DFT results

compound & space group & system & functional & remark & result & experiment \\
\hline
Sm2O3 & #12 & - & r²SCAN & - & vibrational entropy (50 K) 12.0 J/(mol K); vibrational entropy (100 K) 36.0 J/(mol K); vibrational entropy (200 K) 83.5 J/(mol K); vibrational entropy (298 K) 122.0 J/(mol K); vibrational entropy (600 K) 200.5 J/(mol K); vibrational entropy (1000 K) 262.0 J/(mol K) & standard entropy 151 J/(mol K) (monoclinic, 298 K) \\
ordered YSb0.5As0.5 & #194 & - & r2SCAN+rVV10 & - & energy above hull 48 meV/atom; cohesive energy 5.21 eV/atom; states at Fermi level 0.14 per eV per atom; unenhanced Sommerfeld coefficient 0.64 mJ/(mol K²); density 5.71 g/cm³; formation energy with spin-orbit coupling -1.572 eV/atom & - \\
Ni2MgO4 & #8 & - & r2SCAN+U & - & energy above hull 55 meV/atom; states at Fermi level 0.10 per eV per atom; unenhanced Sommerfeld coefficient 1.61 mJ/(mol K²); density 4.93 g/cm³ & - \\
Sn4CuPt3Ca2 & #115 & - & r²SCAN & - & energy above hull 64 meV/atom; cohesive energy 4.50 eV/atom; states at Fermi level 0.40 per eV per atom; unenhanced Sommerfeld coefficient 9.4 mJ/(mol K²); density 9.06 g/cm³; formation energy with spin-orbit coupling -0.664 eV/atom & - \\
PtAgZn2 & Pmmm & - & r²SCAN & - & energy above hull 54 meV/atom; cohesive energy 3.20 eV/atom; states at Fermi level 0.28 per eV per atom; unenhanced Sommerfeld coefficient 2.60 mJ/(mol K²); density 12.11 g/cm³; formation energy with spin-orbit coupling -0.313 eV/atom & - \\
K2SnNbO6 & Fm-3m & - & PET-OMAD-S (machine-learned potential) & - & lowest optical phonon at the zone centre (negative if imaginary) 131.2 cm⁻¹; mean linear thermal expansion coefficient at 300 K 6.878 10⁻⁶/K; mean Grüneisen parameter at 300 K 1.169; heat capacity at constant pressure at 300 K 211.4 J/(mol K); entropy at 298.15 K 236.0 J/(mol K) & - \\
PdSn2 with 2 of 8 Pd atoms replaced by Cu and 2 of 16 Sn atoms by Pb & - & - & r²SCAN & - & volume change on forming from the elements -5.40 %; heat of formation -0.2855 eV/atom; energy above competing phases 0.0377 eV/atom & - \\
alpha-ZnP2O6 & #15 & - & r²SCAN & - & volume at 300 K 11.49 Å³/atom; density at 300 K 3.59 g/cm³; static bulk modulus 84 GPa; bulk modulus at 0 K 80 GPa; bulk modulus at 300 K 77 GPa; heat capacity at constant pressure at 300 K 143.1 J/(mol K) & volume 11.31 Å³/atom (diffraction); ZnP2O6 (amorphous): density 2.88 g/cm³ (melt-quenched glass) \\
TiSe & #123 & - & GGA-PBEsol & - & mean linear thermal expansion coefficient at 300 K 15.81 10⁻⁶/K; mean Grüneisen parameter at 300 K 2.465; heat capacity at constant pressure at 300 K 49.88 J/(mol K); entropy at 298.15 K 66.18 J/(mol K) & - \\
Co2CaSi2N & #139 & (100) face, t_film = 3.7 Å & PBEsol+DMFT & - & electronic heat capacity coefficient γ 26.352 mJ/(mol K²) & - \\
ZrNb3S5Te3 & #156 & - & PBEsol+DMFT & - & electronic heat capacity coefficient γ 28.27 mJ/(mol K²) & - \\
lukkulaisvaaraite (Pd14Ag2Te9) & - & - & r²SCAN & - & energy above hull 40 meV/atom; cohesive energy 3.67 eV/atom; states at Fermi level 0.37 per eV per atom; unenhanced Sommerfeld coefficient 21.8 mJ/(mol K²); density 9.71 g/cm³; formation energy with spin-orbit coupling -0.313 eV/atom & density 9.993 g/cm³ (lukkulaisvaaraite, calculated from X-ray cell) \\
NiCu3Rb2F12 & #166 & - & r2SCAN+U & - & energy above hull 0.0 meV/atom; states at Fermi level 0.26 per eV per atom; unenhanced Sommerfeld coefficient 11.0 mJ/(mol K²); density 4.16 g/cm³ & - \\
Ni2Y3La & #12 & - & r²SCAN & - & energy above hull 41 meV/atom; cohesive energy 4.48 eV/atom; states at Fermi level 0.90 per eV per atom; unenhanced Sommerfeld coefficient 12.72 mJ/(mol K²); density 5.52 g/cm³ & - \\
PdGe2 & #64 & - & r²SCAN & - & energy above hull 137 meV/atom; cohesive energy 4.09 eV/atom; states at Fermi level 0.34 per eV per atom; unenhanced Sommerfeld coefficient 2.40 mJ/(mol K²); density 8.01 g/cm³ & - \\
CuMg4Y & #65 & - & r²SCAN & - & energy above hull 0.0 meV/atom; cohesive energy 2.60 eV/atom; states at Fermi level 0.49 per eV per atom; unenhanced Sommerfeld coefficient 6.84 mJ/(mol K²); density 3.14 g/cm³ & - \\
AlZnAg & #44 & - & r²SCAN & - & energy above hull 46 meV/atom; cohesive energy 2.64 eV/atom; states at Fermi level 0.20 per eV per atom; unenhanced Sommerfeld coefficient 1.41 mJ/(mol K²); density 7.03 g/cm³ & - \\
Ta5GeB2 & #140 & - & r²SCAN & - & energy above hull 0.0 meV/atom; cohesive energy 7.66 eV/atom; states at Fermi level 0.30 per eV per atom; unenhanced Sommerfeld coefficient 5.76 mJ/(mol K²); density 14.64 g/cm³; formation energy with spin-orbit coupling -0.668 eV/atom & - \\
GaZn3Sr2 & #69 & - & r²SCAN & - & energy above hull 5 meV/atom; cohesive energy 2.14 eV/atom; states at Fermi level 0.64 per eV per atom; unenhanced Sommerfeld coefficient 9.12 mJ/(mol K²); density 4.87 g/cm³ & - \\
RhRuSr2Ge2 & #115 & - & PBEsol+DMFT & - & electronic heat capacity coefficient γ 8.160 mJ/(mol K²) & - \\
Mg3OsO6 & R-3 & - & r²SCAN & - & energy above hull 23 meV/atom; cohesive energy 5.24 eV/atom; states at Fermi level 0.32 per eV per atom; unenhanced Sommerfeld coefficient 7.6 mJ/(mol K²); density 5.52 g/cm³; formation energy with spin-orbit coupling -2.212 eV/atom & - \\
HfMg2O4 & #12 & - & r²SCAN & - & lowest optical phonon at the zone centre (negative if imaginary) 145.7 cm⁻¹; mean linear thermal expansion coefficient at 300 K 6.891 10⁻⁶/K; mean Grüneisen parameter at 300 K 1.233; heat capacity at constant pressure at 300 K 129.99 J/(mol K); entropy at 298.15 K 120.26 J/(mol K) & - \\
a-ZrSiYOx (Zr:Si:Y = 61:29:10) & - & - & r2SCAN+rVV10 & a learned potential made the glass & vibrational entropy at 300 K 2.13 k_B per atom; zero-point energy 78.0 meV/atom & - \\
Pd4Ba2SbAs3 & #115 & - & r²SCAN & - & energy above hull 40 meV/atom; cohesive energy 3.98 eV/atom; states at Fermi level 0.54 per eV per atom; unenhanced Sommerfeld coefficient 12.6 mJ/(mol K²); density 7.91 g/cm³; formation energy with spin-orbit coupling -0.813 eV/atom & - \\